Computed values

RhCu [Pm-3m] / HSE06 / C44 145.5 GPa / maximum site-projected spin moment 1.140 μB / ν (Hill average) 0.344
CaInGe [P3m1] / PET-OMAD-S (machine-learned potential) / C44 23.46 GPa / ν (Hill average) 0.280 / longitudinal wave speed cL in a polycrystal 3.510 km/s / polycrystalline shear wave velocity 1.940 km/s / Debye temperature from elastic constants 219.4 K
NiAu2Zn [P4mm] / PET-OMat-S (machine-learned potential) / C44 47.22 GPa / ν (Hill average) 0.418 / longitudinal wave speed cL in a polycrystal 3.411 km/s / polycrystalline shear wave velocity 1.282 km/s / Debye temperature from elastic constants 175.3 K
Ba₄As₂HBr [R3̄m] / PET-OMAD-S (machine-learned potential) / C44 17.71 GPa / ν (Hill average) 0.252 / longitudinal wave speed cL in a polycrystal 2.961 km/s / polycrystalline shear wave velocity 1.705 km/s / Debye temperature from elastic constants 173.5 K
IrRh₂Ni₂Al₅ [P4/mmm] / PET-OMat-S (machine-learned potential) / C44 113.2 GPa / ν (Hill average) 0.306 / longitudinal wave speed cL in a polycrystal 5.920 km/s / polycrystalline shear wave velocity 3.129 km/s / Debye temperature from elastic constants 443.0 K
In₄P₂AsSb [I4̄2m] / PBEsol / C44 34.87 GPa / ν (Hill average) 0.296 / calculated Vickers hardness (empirical relation) 4.031 GPa / longitudinal wave speed cL in a polycrystal 4.173 km/s / polycrystalline shear wave velocity 2.248 km/s / Debye temperature from elastic constants 245.4 K
CdGeP₂ chalcopyrite / PET-OMAD-S (machine-learned potential) / C44 42.91 GPa / ν (Hill average) 0.299 / longitudinal wave speed cL in a polycrystal 5.005 km/s / polycrystalline shear wave velocity 2.679 km/s / Debye temperature from elastic constants 317.4 K; vs measured: Debye temperature 340 K
PdHgIn₄ [P4/mmm] / PET-OMat-S (machine-learned potential) / C44 13.57 GPa / ν (Hill average) 0.362 / longitudinal wave speed cL in a polycrystal 2.722 km/s / polycrystalline shear wave velocity 1.265 km/s / Debye temperature from elastic constants 143.4 K
RhAlCu₆ [P4/mmm] / PET-OMat-S (machine-learned potential) / C44 91.61 GPa / ν (Hill average) 0.340 / longitudinal wave speed cL in a polycrystal 5.108 km/s / polycrystalline shear wave velocity 2.513 km/s / Debye temperature from elastic constants 362.5 K
InCdF₃ [Pm3̄m] / PBEsol / C44 10.23 GPa / ν (Hill average) 0.377 / longitudinal wave speed cL in a polycrystal 4.091 km/s / polycrystalline shear wave velocity 1.819 km/s / Debye temperature from elastic constants 237.7 K
Na₂SrS₂ [P3̄m1] / PET-MAD-S 1.6 (machine-learned potential) / C44 27.45 GPa / ν (Hill average) 0.244 / longitudinal wave speed cL in a polycrystal 5.239 km/s / polycrystalline shear wave velocity 3.050 km/s / Debye temperature from elastic constants 346.9 K
Cr₇Sn [I4/mmm] / SevenNet-0 (machine-learned potential) (remark: doubtful: it relaxed to a cell whose proportions differ from the given one's by over 8%) / C44 64.08 GPa / ν (Hill average) 0.387 / longitudinal wave speed cL in a polycrystal 5.597 km/s / polycrystalline shear wave velocity 2.400 km/s / Debye temperature from elastic constants 343.8 K